Calculated properties

Calculations on Cr5TaN6 in Cm, no. 8 with PET-OMat-S (machine-learned potential) yield a lowest ω_opt(Γ) (< 0 if imaginary) of 132.6 cm⁻¹.

With EAM (force field), we obtain for L11 CuPt ([0001] axis strained uniaxially by +3%) a lowest ω_opt(Γ) (< 0 if imaginary) of 82.51 cm⁻¹.

With PET-MAD-S 1.6 (machine-learned potential), we obtain for B2AsSb in P-4m2, no. 115 a lowest ω_opt(Γ) (< 0 if imaginary) of 158.5 cm⁻¹.

With SevenNet-0 (machine-learned potential), we obtain for W3VZr2 in Cmmm, no. 65 a lowest ω_opt(Γ) (< 0 if imaginary) of 26.86 cm⁻¹.

Calculations on B2NP in P3m1, no. 156 with PBEsol yield a lowest ω_opt(Γ) (< 0 if imaginary) of 266.3 cm⁻¹.

With PBEsol, we obtain for Ag2BaS2 in P-3m1, no. 164 a lowest ω_opt(Γ) (< 0 if imaginary) of 52.42 cm⁻¹.

Calculations on Ca2N in R-3m, no. 166 (biaxially strained by -0.75% in the (0001) plane) with revPBE yield a lowest ω_opt(Γ) (< 0 if imaginary) of 168.6 cm⁻¹.

With PBE, we obtain for B1 PbS (biaxially strained by +0.75% in the (001) plane) a lowest ω_opt(Γ) (< 0 if imaginary) of 11.59 cm⁻¹.

Calculations on InBN2 in P-4m2, no. 115 with PET-OMAD-S (machine-learned potential) yield a lowest ω_opt(Γ) (< 0 if imaginary) of 251.5 cm⁻¹.

With r²SCAN, we obtain for ceria (CeO2) ((001)-plane biaxial strain: +2%, cell clamped out of plane) a lowest ω_opt(Γ) (< 0 if imaginary) of 237.7 cm⁻¹.

Calculations on LiScS2 in R-3m (at 8 GPa) with PBEsol yield a lowest ω_opt(Γ) (< 0 if imaginary) of 241.1 cm⁻¹, a lattice thermal conductivity at room temperature, averaged over x, y and z of 12.18 W m⁻¹ K⁻¹, a κ_L (⊥ c, 300 K) of 14.54 W m⁻¹ K⁻¹, a κ_L along the c axis at room temperature of 7.449 W m⁻¹ K⁻¹ and an isotopically pure lattice thermal conductivity κ_pure at room temperature, averaged over x, y and z of 12.42 W m⁻¹ K⁻¹.

With PET-OMAD-S (machine-learned potential), we obtain for MoTiC in I-4m2, no. 119 a lowest ω_opt(Γ) (< 0 if imaginary) of 151.6 cm⁻¹.

With SevenNet-0 (machine-learned potential), we obtain for Nb3MoN4 in P-6m2 a lowest ω_opt(Γ) (< 0 if imaginary) of 63.80 cm⁻¹.

Calculations on PtRhCu2 in I4/mmm, no. 139 with SevenNet-l3i5 (machine-learned potential) (remark: doubtful: it relaxed to a cell whose proportions differ from the given one's by over 8%) yield a lowest ω_opt(Γ) (< 0 if imaginary) of 105.8 cm⁻¹.

Calculations on AlB2-type ScB2 in P6/mmm, no. 191 with PET-MAD-S 1.6 (machine-learned potential) yield a lowest ω_opt(Γ) (< 0 if imaginary) of 423.0 cm⁻¹.

With PET-OMAD-S (machine-learned potential), we obtain for PbLu3C in Pm-3m, no. 221 (constrained to the Sc3PbC lattice) a lowest ω_opt(Γ) (< 0 if imaginary) of 95.71 cm⁻¹.

With PBEsol, we obtain for AlNaSi in F-43m, no. 216 a lowest ω_opt(Γ) (< 0 if imaginary) of 261.6 cm⁻¹, a lattice thermal conductivity at room temperature, averaged over x, y and z of 8.046 W m⁻¹ K⁻¹ and an isotopically pure lattice thermal conductivity κ_pure at room temperature, averaged over x, y and z of 8.057 W m⁻¹ K⁻¹.

Calculations on B2 AgSc in Pm-3m, no. 221 ([001] axis strained uniaxially by +2%) with PET-OMAD-S (machine-learned potential) yield a lowest ω_opt(Γ) (< 0 if imaginary) of 169.0 cm⁻¹.

Calculations on SiC in P3m1, no. 156 ([1-100] axis strained uniaxially by +2%) with PBEsol yield a lowest ω_opt(Γ) (< 0 if imaginary) of 172.4 cm⁻¹, a lattice thermal conductivity at room temperature, averaged over x, y and z of 268.5 W m⁻¹ K⁻¹, a κ_L (⊥ c, 300 K) of 306.7 W m⁻¹ K⁻¹, a κ_L along the c axis at room temperature of 191.9 W m⁻¹ K⁻¹ and an isotopically pure lattice thermal conductivity κ_pure at room temperature, averaged over x, y and z of 298.9 W m⁻¹ K⁻¹. Measurements on SiC (6H, P63mc) find a thermal conductivity of 4.9 W/(cm K) (293 K, doping 1e17 cm-3) and a thermal conductivity of 490 W/(m K) (single crystal, in the basal plane, 300 K, n-type, N impurity 1e17 per cm3, longitudinal heat flow). Measurements on unstrained SiC (6H, P63mc) find a thermal conductivity of 273 W/(m K) (single crystal, along c, 300 K, semi-insulating).

Calculations on β-Cu2BaS2 (biaxially strained by -1.5% in the (001) plane) with PBEsol yield a lowest ω_opt(Γ) (< 0 if imaginary) of 79.25 cm⁻¹, a lattice thermal conductivity at room temperature, averaged over x, y and z of 2.145 W m⁻¹ K⁻¹, a κ_L (⊥ c, 300 K) of 2.314 W m⁻¹ K⁻¹, a κ_L along the c axis at room temperature of 1.808 W m⁻¹ K⁻¹ and an isotopically pure lattice thermal conductivity κ_pure at room temperature, averaged over x, y and z of 2.157 W m⁻¹ K⁻¹. When unstrained Cu2BaS2 (I4/mmm) is measured, the thermal conductivity is 0.6 W/(m K) (polycrystal, 295 K, total thermal conductivity) and the thermal conductivity is 0.86 W/(m K) (polycrystal, 295 K, laser flash).

Calculations on Mo2TiNb in Fm-3m, no. 225 with r²SCAN yield a lowest ω_opt(Γ) (< 0 if imaginary) of 175.0 cm⁻¹, a λ of 0.768 and a 300 K electron mean free path of 4.438 nm.

With PBE+D3(BJ), we obtain for BN in F-43m, no. 216 ((001)-plane biaxial strain: -4.5%, cell clamped out of plane) a lowest ω_opt(Γ) (< 0 if imaginary) of 1153 cm⁻¹.

Calculations on NbSiC2 in P3m1 with PBEsol yield a lowest ω_opt(Γ) (< 0 if imaginary) of 140.6 cm⁻¹.

Calculations on Mo3Al in P4/mmm, no. 123 with PBEsol yield a lowest ω_opt(Γ) (< 0 if imaginary) of 153.5 cm⁻¹.